Simulation summary

Pb₃SnSeTe₃ (space group P4/mmm), under biaxial strain of +1% in the (001) plane by DFT-PBEsol => lowest zone-center optical phonon frequency (negative if imaginary) -41.32 1/cm
Heusler Co₂MnSi by DFT-r2SCAN => atomic volume 10.9 Å³/atom [experimental value: volume 11.09 Å³/atom (diffraction)]
CS2 (space group Cmce) by r²SCAN+rVV10 => calculated min. direct gap 3.17 eV
zinc-blende ZnSe, Al atom occupying a Zn lattice site (Al_Zn) by DFT-HSE06 => net magnetic moment of the defect with charge +1 0 Bohr magnetons
CsPbYI₆ (cesium lead yttrium iodide) (space group P312) by r²SCAN+rVV10 shifted to the HSE06 gap => energy at which direct absorption first reaches 1 per micrometre 3.98 eV, calculated onset–gap separation (E_onset − E_gap) 0.01 eV, energy at which direct absorption first reaches 10 per micrometre 4.04 eV, α at 589 nm (direct transitions only) 0.00 per μm, ideal solar cell efficiency for a 0.5 μm thick absorber with direct absorption only 0.0 %
K3PaSn2O6 (space group P-3m1) by DFT-r2SCAN => mh (∥ ab) 1.6 mₑ, mh* (∥ c) 3.7 mₑ
AgMnP2S6 (space group C2) by r²SCAN+rVV10 => ΔEf -0.45 eV/atom
matlockite-type BaHCl(001) on a rhombohedral Bi₂Te₃(0001) substrate by r²SCAN+rVV10 => separation work 0.206 J/m², d_min (film–substrate) 3.44 Å, interface dipole Δ 0.320 eV